DFT results

* cubic O3Sc2: DFT-HSE06 (remark: of the electrons alone, at long wavelengths) n 1.98, linear birefringence 0.000; vs measured: refractive index 1.99
* Bi2Mo2O9 (P2_1/c, #14): revPBE+D3 (remark: D3 may have made this false; of the electrons alone, at long wavelengths) n 2.31, linear birefringence 0.0524
* double perovskite AlCa2NbO6: PBE+D3 (remark: of the electrons alone, at long wavelengths) n 2.14, linear birefringence 0.0194
* O9SrV4 (P4/n, #85): HSE06, on the structure from r2SCAN, of the electrons alone, at long wavelengths n 1.875, linear birefringence 0.009
* perovskite CdO3V: HSE06, on the structure from r2SCAN+U, of the electrons alone, at long wavelengths n 2.526, linear birefringence 0.149
* MgTa2O6 (P42/mnm): PBE0 (remark: of the electrons alone, at long wavelengths) n 2.08, linear birefringence 0.0900; vs measured: refractive index 2.18 (along c, direct focusing in a polarizing microscope)
* CdCl2-type Cl2Ni (R-3m, #166), on the r2SCAN+U+rVV10 structure: r2SCAN+U+rVV10 with independent particles and r2SCAN+U+rVV10's gap, at 589 nm n 2.08, linear birefringence 0.0938
* ErFeO3 orthoferrite: HSE06+D3 (remark: of the electrons alone, at long wavelengths) n 2.23, linear birefringence 0.0558